At the r2SCAN level, tetragonal intermetallic Y2PdCu4Ga3 in P-4m2 shows a computed Eg of 0.0 eV.
At the HSE06 level, orthorhombic ordered Cd0.5Zn0.5S in Pmn21 shows a computed Eg of 2.5 eV.
According to HSE06, cubic gold (Au) in Fm-3m (under uniaxial strain of +3% in the [110] direction, other dimensions fixed) has a computed Eg of 0.0 eV. When unstrained Au (Fm-3m) is measured, the band gap is 0 eV (a metal, no gap).
At the HSEsol level, tetragonal beryllium zinc tin antimonide (Be7ZnSn8Sb16) in I-4 shows a computed Eg of 0.5 eV.
At the AM05 level, orthorhombic zirconium vanadium carbide (ZrV2C) in Cmcm shows a computed Eg of 0.0 eV.
At the HSE06 level, tetragonal tin vanadium oxide (SnV2O6) in P42/mnm shows a computed Eg of 2.4 eV.
At the TPSSh level, rhombohedral potassium gold arsenide (K5AuAs2) in R-3m (fixed K5AuP2 cell) shows a computed Eg of 1.7 eV.
According to r2SCAN, monoclinic potassium praseodymium palladium oxide (KPrPdO3) in C2/m (remark: 4f levels left out) has a computed Eg of 0.8 eV.
According to HSE06, α-dirubidium oxalate has a computed Eg of 6.0 eV.
At the GW (G₀W₀@r2SCAN) level, cubic barium lutetium tantalate (Ba2LuTaO6) in Fm-3m shows a computed Eg of 5.6 eV.
At the HSE06 level, tetragonal barium dysprosium uranium oxide (Ba2DyUO6) in I4/m (remark: 4f levels left out) shows a computed Eg of 4.0 eV.
According to r2SCAN, LaAsO4 in I41/a has a computed Eg of 5.0 eV.
At the HSE06 level, α-cristobalite SiO2 in P41212 shows a computed Eg of 7.3 eV. As measured, SiO2 (quartz, P3121) has a band gap of 9.0 eV (approximate).
At the HSE06 level, triclinic strontium lead titanium oxide (Sr11Pb4Ti10O35) in P1 shows a computed Eg of 2.9 eV.
At the r2SCAN+rVV10 level, Y4Bi2AsP in P2/m shows a computed Eg of 0.0 eV.
According to r2SCAN, Ca2La3 in R-3m has a computed Eg of 0.0 eV.
According to HSE06, tetragonal calcium silver sulfide (CaAgS2) in P4/mmm has a computed Eg of 0.0 eV.
According to MS-PBEl, the (11-20) surface of CaPtGa in P-6m2 (6.4 Å film) has a computed Eg of 0.0 eV.
According to r2SCAN, rhombohedral platinum disulphide (PtS2) in R-3m (at 6 GPa) has a computed Eg of 1.0 eV. As measured, PtS2 (P-3m1) at ambient pressure has a band gap of 0.7 eV (powder, quoted from Hulliger).
According to HSE06, trigonal VNb3C2P2 in P3m1 has a computed Eg of 0.0 eV.
According to rev-vdW-DF2+SOC, C10H10FeN4O10 in P-1 (at 1.5 GPa) (remark: doubtful: the gap is so narrow that the bands may be crossed or inverted) has a computed Eg of 0.1 eV.
According to G0W0 with spin-orbit coupling, orthorhombic strontium arsenide (Sr3As4) in Fdd2 has a computed Eg of 1.3 eV.
At the r2SCAN level, a (100)-oriented surface of tetragonal Li2RaGeSe4 in I-42m (d_slab = 7.0 Å) shows a computed Eg of 2.4 eV.
According to HSE06, orthorhombic lanthanum lutetium tantalum oxide (LaLu2TaO7) in Cmcm has a computed Eg of 5.1 eV.